Task: estimate the r²SCAN result for Ni3Au2Al2 [R-3m].
Answer: real part of the dielectric function at 633 nm -7.1 and imaginary part of the dielectric constant at a wavelength of 633 nm 13

Q: What does r2SCAN+U give for ilvaite (CaFe3Si2O8(OH)) [Pnma]?
A: The electron mass parallel to the b-axis is 4.0 m_0 and the m_e*[100] is 44 m_0.

Q: What does r2SCAN+U+rVV10 give for BiMnCl6 [C2]?
A: The Mn magnetic moment is 3.76 Bohr magnetons.

Q: What does r²SCAN give for C3Se8 [P-1] (at 1 GPa)?
A: The hole eff. mass (directional harmonic avg.) is 0.867 m_0.

Q: What does HSE06 give for Tl3Pu3SnS8 [R-3m]?
A: The calculated energy gap is 0.43 eV.

Task: estimate the HSE06 + spin-orbit coupling result for the In0.3125Al0.6875As0.5625P0.4375/AlAs heterojunction on GaAs(001).
Answer: conduction band discontinuity ΔE_c (positive if higher in AlAs) -0.0444 eV, valence band discontinuity ΔE_v (positive if higher in In0.3125Al0.6875As0.5625P0.4375) 0.0665 eV, calculated E_g(In0.3125Al0.6875As0.5625P0.4375) 1.95 eV and calculated E_g(AlAs) 1.97 eV

Task: estimate the HSE06 + spin-orbit coupling result for electron carriers in SrCa3O4 [Pm-3m].
Answer: maximum S²σ/τ at 300 K 11 ×10¹⁰ W/(m K² s), maximum S²σ/τ at 600 K 31 ×10¹⁰ W/(m K² s) and maximum S²σ/τ at 900 K 56 ×10¹⁰ W/(m K² s)

Q: What does r2SCAN+rVV10 give for C8H16I4O4U [P21/c]?
A: The energy above hull (E_hull) is 189 meV per atom, the cohesive energy per atom is 4.17 eV/atom, the D_calc is 3.28 g/cm^3 and the energy of formation including the spin-orbit interaction is -0.466 eV/atom.

Q: What does r2SCAN+U and HSE06 give for Bi2FeTiO6 [P1]?
A: The largest squared electromechanical coupling factor for thickness-shear vibration is 52.0 %, the thin-film piezo coefficient e31f (max.) is 5.66 C/m2 and the energy harvesting figure of merit in the optimum orientation is 52.3 GPa.

Task: estimate the HSE06 result for the (1110) surface of Be5Te3Se2 [I-4m2] (ending in Be5Te3Se2 over Be5Te3Se2, from the bulk band edges).
Answer: surface IP 5.75 eV

Q: What does r²SCAN give for a Cr3B4(001) slab [Immm] (outermost layer Cr, subsurface B)?
A: The workfunction is 4.29 eV.
When Cr3B4 (Immm) is measured, the work function is 3.14 eV (298 K).

Task: estimate the r²SCAN result for Ti2Pt2GaSb [I-42d].
Answer: electron effective mass in the ab plane 0.64 m_0 and m_e*[001] 1.8 m_0

Q: What does r2SCAN with HSE06 band edges give for B on Al's site in wurtzite AlN [P63mc] (in the growth that favours it most)?
A: The formation energy in the +1 charge state with the Fermi level at the valence band maximum is 1.92 eV, the formation energy in the 0 charge state with the Fermi level at the valence band maximum is 2.06 eV and the formation energy in the -1 charge state with the Fermi level at the valence band maximum is 8.22 eV.

Task: estimate the HSE06 + spin-orbit coupling result for electron carriers in Ba2Cu2ZrS5 [C2/m].
Answer: (S²σ/τ)_max at T = 300 K subject to abs(S) ≥ 100 μV/K 5.7 ×10¹⁰ W/(m K² s)

Q: What does r2SCAN+rVV10 give for BN(0001) (P6_3/mmc) with a PdCu3(111) (Pm-3m) overlayer?
A: The shortest interatomic distance across the interface is 2.97 Å and the dipole-induced potential shift at the interface is 1.04 eV.

Task: estimate the r²SCAN result for FeNi3Rh2 [C2/m].
Answer: Fe 3d orbital occupancy per atom 6.5, Fe 3d-band center vs. E_F (occupied states) -3.49 eV, Ni 3d orbital occupancy per atom 8.8, Ni 3d-band center vs. E_F (occupied states) -2.25 eV, Rh 4d orbital occupancy per atom 8.3 and Rh 4d-band center vs. E_F (occupied states) -3.05 eV

Task: estimate the GGA-PBEsol result for TiSiO4 [I-4] (+2% biaxial strain in the (001) plane, other dimensions held).
Answer: strain-induced change in total energy 11.26 meV per atom and average in-plane normal stress (+ tensile, − compressive) 4.500 GPa

Task: estimate the revPBE result for antifluorite K2S.
Answer: formation energy -1.03 eV/atom
Experiment gives it a formation enthalpy of -380.6 kJ/mol (powder, 298.15 K, National Bureau of Standards selected value from evaluated thermochemical measurements).

Task: estimate the r²SCAN result for Cu3Au-type Pt3Cd (at the lattice parameters of Pt3In).
Answer: room-temperature resistivity 13.3 micro-ohm cm

Task: estimate the LDA result for a sheet of Mg2Ga2S2Se3.
Answer: electron affinity (EA) 4.41 eV

Q: What does r²SCAN give for Mg4HgS5 [R3m]?
A: The total magnetic moment per atom is 0.00 μB per atom.

Q: What does r²SCAN give for La2Pt4Ga3Si [P-4m2]?
A: The ε″ (interband, 3 eV) is 8.0 and the ε″ (interband, 5 eV) is 8.4.

Task: estimate the r2SCAN+rVV10 with HSE06 band edges result for Al3Sc(111) in contact with zinc blende-structured SiC(110).
Answer: electron injection barrier 0.52 eV

Task: estimate the r²SCAN result for Sc2MgCu3 [P-3m1].
Answer: electric field gradient V_zz at Mg 0.09 ×10²¹ V/m², electric field gradient asymmetry η at the magnesium nucleus 0.00, modulus of the magnesium nuclear quadrupole coupling e²Qq/h 0.448 MHz and Mg NQR frequency ν_NQR (highest line) 0.135 MHz